Simulation summary

| Crystal | Symmetry | Functional | Result |
|---|---|---|---|
| Nb5Mo4 | I4/mmm | r2SCAN | E_form -0.11 eV per atom |
| Cs2SrPa2O7 | I4/mmm | r2SCAN | bandgap pressure coefficient α_P -4.0 meV/GPa; theoretical volumetric deformation potential of the energy gap 0.25 eV; theoretical volume deformation potential of the minimum direct band gap 0.42 eV; bulk modulus 62.7 GPa |
| Cs4SnGe8 | Pmn21 | HSE06 | theoretical energy gap 2.13 eV |
| RbGdCdSe3 | Cmcm | an estimate of Ce³⁺'s light (r²SCAN+U ΔSCF and a learned potential's force constants, scaled to measurement) | estimated Ce³⁺ 5d→4f emission energy 2.61 eV |